Calculated properties

When SmBiO3 in C2/m is calculated with DFT-r2SCAN, the electron effective mass along [010] is 0.45 mₑ, the electron effective mass along a direction 14° from [10−1] is 0.48 mₑ and the electron effective mass along a direction 26° from [101] is 0.88 mₑ.

We ran DFT-r2SCAN on the Mn-Fe-Ga compound Mn4FeGa in C2/m, no. 12 and found that its calculated energy gap is 0.00 eV.

We ran DFT-r2SCAN on a (1 3 0)-oriented surface of Mg-Au-Al compound Mg2Au3Al in Cmmm, no. 65 (terminated by half a layer of Au over Au and Mg2Al) and found that its vertical relaxation of surface gold (negative towards the centre of the slab) is -0.32 Å.

We ran DFT-r2SCAN on the Ti-Mo-Ru compound Ti2MoRu in P4/mmm, no. 123 and found that its absorption cross section per unit volume of a small sphere in water from 400 to 700 nm is 9.6 μm²/μm³ and its absorption cross section per unit volume of a small sphere in water from 700 to 1350 nm is 5.6 μm²/μm³.

We ran DFT-r2SCAN on the (11-20) surface of BaAg2Al3 in P6/mmm and found that its work function φ is 3.63 eV.

We ran DFT-PBEsol on Pt3Zn in P-6m2 and found that its formation energy per atom is -0.24 eV atom⁻¹.

We ran DFT-r2SCAN on Ag2Al2TeS3 in C2, no. 5 and found that its energy above hull (E_hull) is 49 meV/atom, its crystal binding energy relative to isolated atoms is 3.77 eV atom⁻¹, its ρ is 4.39 g cm⁻³ and its formation energy with SOC is -0.763 eV atom⁻¹.

When the strontium lutetium protactinium oxide Sr2LuPaO6 in P21/c, no. 14 is calculated with DFT-r2SCAN, the effective mass of holes in the b direction is 1.3 mₑ, the effective mass of holes at 8° to the a-axis is 1.5 mₑ and the hole eff. mass (8° from ab-plane normal) is 2.0 mₑ.

We ran r2SCAN+rVV10 on P63mc GaN(11-20) on Pnna BiTaO4(010) and found that its work of separation W_sep is 1.16 J/m^2, its minimum distance across the interface d_min is 1.99 Å and its interface dipole is 2.13 eV.

We ran r2SCAN+U on the lanthanum molybdenum oxide LaMo2O6 in P21, no. 4 and found that its largest local spin moment inside an integration sphere is 1.05 μB.

We ran DFT-r2SCAN on the calcium iron antimonide CaFeSb2 in P4/nmm, no. 129 and found that its V/N is 24.6 Å³ per atom.

When Tl2TcBr4Cl2 in C2/m is calculated with r2SCAN+rVV10, the mean Tc spin moment together with the spin it induces in its surroundings is 3 μB.

When BiTaO4 in C2/c is calculated with DFT-r2SCAN, the electron band mass is 1.70 mₑ.

When PuSb in Fm-3m is calculated with r2SCAN+rVV10, the net magnetization is 0.00 Bohr magnetons per atom. In the lab, it shows a net moment of 0.335 μB/atom (by magnetisation measurements).

When Zr3MoCN3 in P4/mmm, no. 123 is calculated with DFT-PBEsol, the electronic density of states near the Fermi level (within about 0.2 eV) is 0.486 states/eV per atom, the modulus of rigidity (Hill average) is 157.5 GPa, the E_VRH is 397.9 GPa, the second-order elastic constant C11 is 539.3 GPa, the second-order elastic constant C12 is 137.3 GPa and the second-order elastic constant C13 is 130.8 GPa.

We ran DFT-r2SCAN on LiY2Ti2O5S2 in Immm, no. 71 and found that its pressure dependence ∂νi/∂P of the highest-frequency vibration is 7.2 cm-1/GPa, its Grüneisen parameter of the highest-frequency mode is 1.69, its lowest mode gamma of vibrations at 50 cm-1 or higher is -4.8 and its modulus of volume elasticity is 136 GPa.

When Sb_{Sn}-N_{O} in rutile tin dioxide in P42/mnm, no. 136 is calculated with DFT-HSE06, the E_bind (energy released on pairing) for EF at midgap is 0.09 eV, the E_bind (energy released on pairing) for EF at the CBM is 0.82 eV and the E_bind (energy released on pairing) for neutral pair from neutral constituents is 1.18 eV.

When Cu3SbSe4 in Pmn21, no. 31 is calculated with DFT-r2SCAN, the density of states at the Fermi level is 0.25 per eV per atom.

We ran HSE06+SOC on p-type transport in Ca-Ag-Bi compound CaAgBi in P63/mmc, no. 194 and found that its peak thermoelectric power factor per relaxation time at 300 K is 0.92 ×10¹⁰ W/(m K² s), its peak thermoelectric power factor per relaxation time at 600 K is 4.0 ×10¹⁰ W/(m K² s) and its peak thermoelectric power factor per relaxation time at 900 K is 8.7 ×10¹⁰ W/(m K² s).

We ran r2SCAN with HSE06 band edges on Li on Zn's site in AgZnVO4 in I-4 (in equilibrium with the phases into which the crystal would decompose) (remark: further charges may be stable) and found that its defect formation enthalpy with the Fermi energy at midgap is 0.49 eV.

We ran r2SCAN+rVV10 on Rb3NdY2S6 in C2/m (remark: 4f levels left out) and found that its energy above hull (E_hull) is 3 meV/atom and its ρ is 3.86 g cm⁻³.

We ran r2SCAN+rVV10 with HSE06 band edges on S vacancy in Cs2Ni3S4 in P63/mmc (site 4e at 0 0 0.15) and found that its zero-phonon transition energy for electron capture by the q = +1 defect is 1.68 eV, its reorganisation energy λ for electron capture by a centre of charge +1 is 0.04 eV, its luminescence band maximum for radiative capture of an electron by the defect with charge +1 is 1.64 eV and its emission linewidth at 300 K for electron capture by the +1 charge state is 0.11 eV.

When the sodium cadmium chloride Na2CdCl4 in Pbam, no. 55 is calculated with DFT-r2SCAN, the energy above hull (E_hull) is 5 meV/atom, the crystal binding energy relative to isolated atoms is 2.99 eV atom⁻¹ and the ρ is 3.02 g cm⁻³.

When R-3m Bi2Te3(0001) on Cm ScAl3N4(010) [wurtzite (11-20)] is calculated with r2SCAN+rVV10 with HSE06 band edges, the hole barrier from Bi2Te3 into ScAl3N4 is 0.728 eV and the electron barrier from ScAl3N4 into Bi2Te3 is -4.05 eV.

We ran DFT-PBEsol on the (11-20) surface of Rh3NiAl6 in P3m1 (8.2 Å film) (remark: doubtful) and found that its electronic density of states near the Fermi level (within about 0.2 eV) is 0.539 states/eV per atom.

We ran DFT-r2SCAN on the Y-Ir-Sn compound Y4IrSn3 in Pmm2, no. 25 and found that its interband contribution to ε2 at 3 eV is 11 and its interband contribution to ε2 at 5 eV is 9.0.

We ran DFT-r2SCAN on the chromium vanadium sulfide CrV3S6 in P6322, no. 182 and found that its plasma energy ħω_p is 0.55 eV, its rms electron group velocity at EF is 1.61 ×10⁵ m/s, its product of resistivity and mean free path is 306 ×10⁻¹⁶ Ω m², its lowest plasma frequency ωp is 0.49 eV, its highest plasma frequency ωp in any direction is 0.58 eV and its ρλ along the most favorable axis is 283 ×10⁻¹⁶ Ω m².

When CaAgAs2 in P4/nmm is calculated with DFT-PBEsol, the wavenumber of the lowest-lying optical phonon at the Brillouin zone centre (negative if imaginary) is -214.9 cm^-1.

We ran DFT-PBEsol on Ca3Se2Te in P-3m1, no. 164 and found that its second-order elastic constant C13 is 31.84 GPa, its second-order elastic constant C33 is 79.70 GPa, its second-order elastic constant C44 is 38.75 GPa, its ν (Hill average) is 0.231, its longitudinal wave velocity of the polycrystalline aggregate is 4.652 km/s and its polycrystalline transverse sound velocity is 2.751 km/s.

When the Y-Pd compound Y3Pd2 in R-3, no. 148 is calculated with DFT-r2SCAN, the 15 component of the elastic stiffness tensor in Voigt notation is -1.1 GPa.

We ran DFT-HSE06 on La3Mn2Sb3O14 in R-3m, no. 166 and found that its magnitude of the largest Mn magnetic moment within atomic spheres is 4.29 μB.

When Ba3GeO5 in P-43m, no. 215 is calculated with r2SCAN+D3(BJ), the electron band mass is 0.41 mₑ.